First-principles data

At the r2SCAN+rVV10 level, NbS2 (P6_3mc, #186) shows a convex hull distance ΔE_hull of 0.0 meV per atom, a DOS at the Fermi level of 0.49 per eV per atom, a bare Sommerfeld coefficient of 3.45 mJ/(mol K²) and a D_calc of 4.42 g/cc. Measurements on NbS2 (P63/mmc) find a Sommerfeld coefficient of 18.39 mJ/(mol K²) (below 10 K, from the heat capacity, on a polycrystal). Measurements on NbS2 (rhombohedral, R3m) find a density of 4.4 g/cm³ (298 K).
According to DFT (r2SCAN), Mg3In2Sn2 (C2/m, #12) has a convex hull distance ΔE_hull of 87 meV per atom, an atomization energy per atom of 2.43 eV/atom, a DOS at the Fermi level of 0.31 per eV per atom, a bare Sommerfeld coefficient of 5.18 mJ/(mol K²), a D_calc of 5.01 g/cc and a ΔH_f (incl. SOC) of -0.083 eV/atom.
At the DFT (r2SCAN) level, Zr4SnC2S (P-6m2) shows a convex hull distance ΔE_hull of 0.0 meV per atom, an atomization energy per atom of 6.74 eV/atom, a DOS at the Fermi level of 0.38 per eV per atom, a bare Sommerfeld coefficient of 7.04 mJ/(mol K²), a D_calc of 6.67 g/cc and a ΔH_f (incl. SOC) of -1.217 eV/atom.
According to DFT (r2SCAN), SrLa2Zn9 (R-3m) has a convex hull distance ΔE_hull of 65 meV per atom, an atomization energy per atom of 2.19 eV/atom, a DOS at the Fermi level of 0.52 per eV per atom, a bare Sommerfeld coefficient of 14.8 mJ/(mol K²) and a D_calc of 6.71 g/cc.